First-principles data

With GLLB-SC, we obtain for tetragonal SrO2 in I4/mmm an electron effective mass of 1.19 m_e.

With r²SCAN, we obtain for B2 NiGa a bulk modulus of 177 GPa.

With DFT-LDA, we obtain for antifluorite Mg2Si (+1% biaxial strain in the (110) plane, other dimensions held) an energy relative to the unstrained cell of 1.488 meV/atom and a mean in-plane stress, positive in tension of 1.434 GPa.

Calculations on orthorhombic As2O3 in Fdd2 with r2SCAN+D4 yield a volume of 16.2 Å³/atom. In experiments on As2O3 (P21/c), the volume is 16.34 Å³/atom (298 K, diffraction).

Calculations on monoclinic KTaS3 in P2_1 with r2SCAN+rVV10 yield a density of 4.24 g/cm³.

With r2SCAN+rVV10, we obtain for monoclinic LiOH·2H2O in Cm a calculated least direct gap of 5.56 eV.

Calculations on rhombohedral TlSr2NbO6 in R-3 with HSE yield a formation energy of -2.40 eV/atom.

With PET-OMAD-S (machine-learned potential), we obtain for MoSiC2 in P63mc an elastic constant C44 of 49.42 GPa, a Poisson's ratio (Hill average) of 0.340, a longitudinal speed of sound in a polycrystal of 7.625 km/s, a transverse speed of sound in a polycrystal of 3.754 km/s and an elastic Debye temperature of 556.9 K.

With GGA-PBE, we obtain for monoclinic NbW2VSi5 in Cm (remark: doubtful: it includes the strain energy of another functional's geometry) a formation energy of -0.26 eV/atom.

With HSE, we obtain for trigonal TlAu3S2 in P-3m1 a magnetic moment of 0.00 μB/atom.

Calculations on cubic NaBaAlH6 in F-43m with r2SCAN, of the electrons alone, at long wavelengths yield a refractive index of 1.906 and a birefringence of 0.000.

Calculations on rhombohedral GaVGe2 in R3m (at 2 GPa) with DFT-LDA yield a density of states within about 0.2 eV of the Fermi level of 0.668 states/eV per atom and a mean Fermi velocity of 4.406 10⁵ m/s.